Simulation summary

Calculations on hexagonal Sc5Sb3 (P63/mcm) with r2SCAN yield an energy above the hull (EAH) of 10 meV/atom, a cohesive energy E_c of 4.43 eV atom⁻¹, an electronic DOS g(E_F) of 0.61 per eV per atom, a bare linear specific-heat coefficient γ_b of 11.44 mJ/(mol K²), a mass per unit volume of 5.35 g/cm^3 and a formation enthalpy with spin-orbit coupling of -0.962 eV atom⁻¹. In the lab, Sc5Sb3 (Pnma) shows a formation enthalpy of -763.2 kJ/mol (powder, 298 K, high-temperature direct synthesis calorimetry).
Calculations on orthorhombic AuPd4Sc (Cmmm) with r2SCAN yield an energy above the hull (EAH) of 17 meV/atom, a cohesive energy E_c of 4.59 eV atom⁻¹, an electronic DOS g(E_F) of 0.29 per eV per atom, a bare linear specific-heat coefficient γ_b of 4.14 mJ/(mol K²), a mass per unit volume of 11.64 g/cm^3 and a formation enthalpy with spin-orbit coupling of -0.624 eV atom⁻¹.
With r²SCAN+rVV10, we obtain for monoclinic Mo6AuTe6 (C2/m) an energy above the hull (EAH) of 26 meV/atom, a cohesive energy E_c of 4.43 eV atom⁻¹, an electronic DOS g(E_F) of 0.32 per eV per atom, a bare linear specific-heat coefficient γ_b of 9.6 mJ/(mol K²), a mass per unit volume of 7.81 g/cm^3 and a formation enthalpy with spin-orbit coupling of -0.198 eV atom⁻¹.
With r2SCAN, we obtain for tetragonal AgPt2Y (P4/mmm) an energy above the hull (EAH) of 62 meV/atom, a cohesive energy E_c of 5.44 eV atom⁻¹, an electronic DOS g(E_F) of 0.15 per eV per atom, a bare linear specific-heat coefficient γ_b of 1.44 mJ/(mol K²), a mass per unit volume of 13.64 g/cm^3 and a formation enthalpy with spin-orbit coupling of -0.813 eV atom⁻¹.
Calculations on tetragonal InPt4Mg3 (I4/mmm) with r2SCAN yield an energy above the hull (EAH) of 3 meV/atom, a cohesive energy E_c of 4.62 eV atom⁻¹, an electronic DOS g(E_F) of 0.20 per eV per atom, a bare linear specific-heat coefficient γ_b of 3.76 mJ/(mol K²), a mass per unit volume of 12.58 g/cm^3 and a formation enthalpy with spin-orbit coupling of -0.799 eV atom⁻¹.
With r²SCAN+rVV10, we obtain for tetragonal Np2KCs2S7 (I4/mmm) an energy above the hull (EAH) of 118 meV/atom, a cohesive energy E_c of 4.26 eV atom⁻¹, an electronic DOS g(E_F) of 0.18 per eV per atom, a bare linear specific-heat coefficient γ_b of 5.0 mJ/(mol K²), a mass per unit volume of 4.57 g/cm^3 and a formation enthalpy with spin-orbit coupling of -1.460 eV atom⁻¹.
Calculations on monoclinic Pd4MnNb (C2/m) with r2SCAN yield an energy above the hull (EAH) of 73 meV/atom, a cohesive energy E_c of 4.75 eV atom⁻¹, an electronic DOS g(E_F) of 0.52 per eV per atom, a bare linear specific-heat coefficient γ_b of 7.44 mJ/(mol K²) and a mass per unit volume of 10.42 g/cm^3.
With r2SCAN, we obtain for trigonal CuMnSb2 (P-3m1) an energy above the hull (EAH) of 45 meV/atom, a cohesive energy E_c of 3.13 eV atom⁻¹, an electronic DOS g(E_F) of 0.40 per eV per atom, a bare linear specific-heat coefficient γ_b of 3.76 mJ/(mol K²), a mass per unit volume of 7.43 g/cm^3 and a formation enthalpy with spin-orbit coupling of -0.073 eV atom⁻¹.